- Zn3BeSe4 (No. 121), holes: r²SCAN with spin–orbit coupling maximum PF/τ at 600 K with a Seebeck coefficient of at least 100 μV/K in magnitude 26 ×10¹⁰ W/(m K² s)
- Cr2(PO4)I (P21/c): r²SCAN+U shifted to the HSE06 gap direct optical absorption onset E_onset at 1 μm⁻¹ 3.19 eV, calculated absorption threshold measured from the band-gap energy 0.05 eV, direct optical absorption onset E_onset at 10 μm⁻¹ 5.04 eV, direct contribution to the absorption coefficient at 589 nm 0.00 per μm, theoretical maximum power conversion efficiency of a 0.5 μm thick solar cell from direct absorption 2.5 %
- C8H24Cl4N2Pd (P42/mnm): r²SCAN+rVV10 average volume of nitrogen atoms by Bader partitioning 7.3 Å³, average volume of hydrogen atoms by Bader partitioning 5.9 Å³, average volume of palladium atoms by Bader partitioning 21.4 Å³, average volume of carbon atoms by Bader partitioning 9.3 Å³, average volume of chlorine atoms by Bader partitioning 31.1 Å³
- Fd-3m PrMg2(111) on P6322 CaTa4O11(11-20): r²SCAN+rVV10 with HSE06 band edges (remark: this method failed a lab check: a barrier's change between two metals on one substrate; 4f levels left out) n-type Schottky barrier height 0.403 eV, p-type Schottky barrier height 4.55 eV
- Tb7HfS12 (No. 58): r²SCAN+rVV10 ΔHf -2.35 eV/atom
- CaPdP (No. 194): vdW-DF-cx ΔHf -1.05 eV/atom
- Nb5Pd4As4 (I4/m): PBEsol transition temperature Tc calculated with μ* set to 0.10 2.0 K, transition temperature Tc calculated with μ* set to 0.16 0.62 K
- PdPt4Se8 (No. 166): r²SCAN unscreened free-electron (Drude) plasma energy 2.69 eV, smallest eigenvalue of the unscreened plasma frequency tensor 2.20 eV, first (lowest) plasmon energy 19.88 eV, solar absorptance αs (opaque) 52 %, visible light transmittance of a 10 nm film 28 %, width of the hyperbolic region 0.00 eV
- Hg2Zn5STe6 (R3m): LC-ωPBE+SOC calculated VBM–CBM gap 4.37 eV
- SbAlNP (No. 17): r²SCAN+rVV10 calculated VBM–CBM gap 0.00 eV
- SrCdF4 (No. 88): r²SCAN ΔHf -3.35 eV/atom
- PbCdSn2SeS3 (No. 8): LDA volume per atom 23.6 Å^3/atom
- lacunar spinel GaNb4S8: r²SCAN crystallographic density Dx 4.59 g/cc
- RbSnIO6 (P6322): r²SCAN volume per atom 17.1 Å^3/atom
- Zr3NiAl3Ge2 (No. 189): r²SCAN minimum nickel–aluminum bond distance d_min 2.49 angstrom, minimum aluminum–germanium bond distance d_min 2.65 angstrom, minimum zirconium–nickel bond distance d_min 2.65 angstrom
- B6AlP5As2 (No. 160): PBEsol density of states N(E) averaged over approximately EF ± 0.4 eV 0.153 states/eV per atom
- C15H12FN3O (P21): r²SCAN+rVV10 minimum carbon–hydrogen bond distance d_min 1.08 angstrom, minimum carbon–oxygen bond distance d_min 1.22 angstrom, smallest nitrogen–nitrogen separation d_min 1.32 angstrom, minimum carbon–fluorine bond distance d_min 1.35 angstrom, minimum carbon–nitrogen bond distance d_min 1.35 angstrom, smallest carbon–carbon separation d_min 1.38 angstrom
- GeAsSe (No. 52), H at an interstitial site, optimal growth conditions for forming the defect: r²SCAN+rVV10 with HSE06 band edges defect formation energy at the valence band maximum (q = +1) 0.24 eV, defect formation energy at the valence band maximum (q = 0) 2.04 eV, defect formation energy at the valence band maximum (q = -1) 3.44 eV
- BaSrCaTeO6 (No. 8): r²SCAN volume per atom 14.4 Å^3/atom
- L12 Pd3Sn, ε_biax = +2% in the (110) plane: PBEsol lowest zone-center optical phonon frequency (negative if imaginary) 101.7 cm-1
- Ba(ClO3)2·H2O (No. 15): r²SCAN energy above hull (E_hull) 97 meV atom⁻¹, cohesive energy per atom 3.35 eV/atom, crystallographic density Dx 3.25 g/cc; vs experimental value: density = 3.179 g/cm³ (monoclinic, 298 K)
- Au2Al2SeS3 (No. 5): r²SCAN hole effective mass mh* at 18° from [100] 0.41 m_e, hole effective mass along b 1.3 m_e, hole effective mass mh* at 18° from the (001) normal 2.4 m_e
- Zn2FeSbO6 (R3), at 300 K: r²SCAN+U κph 5.9 W/mK, lattice thermal conductivity κ_pure of isotopically pure material 5.9 W/mK, lattice thermal conductivity at a crystallite size of 100 nm 3.7 W/mK, lattice component of thermal diffusivity 1.9 mm²/s, constant-volume heat capacity 3.01 MJ/(m³ K), heat-capacity-weighted mean anharmonic linewidth relative to frequency (%) 2.6
- Mg4CuO5 (No. 71): PBEsol+DMFT max. long-lived d moment (PM state) 0.929 μB, max. instantaneous d moment 0.965 μB
- Ni2Al3 (No. 164), with the lattice vectors of Rh2Al3: PBEsol density of states N(E) averaged over approximately EF ± 0.2 eV 0.284 states/eV per atom, arithmetic mean of the Voigt and Reuss shear moduli 68.21 GPa, E_VRH 160.0 GPa, C11 169.0 GPa, C12 41.90 GPa, C13 32.40 GPa; vs experimental value: unstrained Ni2Al3 (P-3m1): Young's modulus = 229 GPa (nanoindentation)
- Pm-3m HfRu(110) on Imma Zn2SnO4(100) [spinel (110)]: r²SCAN+rVV10 with HSE06 band edges (remark: this method failed a lab check: a barrier's change between two metals on one substrate) n-type Schottky barrier height -0.52 eV, p-type Schottky barrier height 3.34 eV
- Cu2HgSnS4 (Pmn21): r²SCAN ΔHf -0.38 eV/atom
- HfMo2Si2C5 (R3m): r²SCAN+SOC (remark: doubtful: the average over energy may be far from the value at the Fermi level itself, and can even change the other way) density of states N(E) averaged over approximately EF ± 0.2 eV 0.353 states/eV per atom
- TaSi7C8 (No. 8), neutral antisite Ta on the Si sublattice (site 7 of 7), 32-atom host supercell: HSE06 density of states N(E) averaged over approximately EF ± 0.4 eV 0.173 states/eV per atom
- Tl2VCl4 (No. 139): r²SCAN+U+rVV10 separation of the two highest valence bands in the VBM spin channel 0.00 eV
- Zn2NCl (No. 33): r²SCAN crystallographic density Dx 4.44 g/cc
- KNaC2 (No. 62): r²SCAN smallest carbon–carbon separation d_min 1.26 angstrom, minimum sodium–carbon bond distance d_min 2.60 angstrom, minimum potassium–carbon bond distance d_min 3.04 angstrom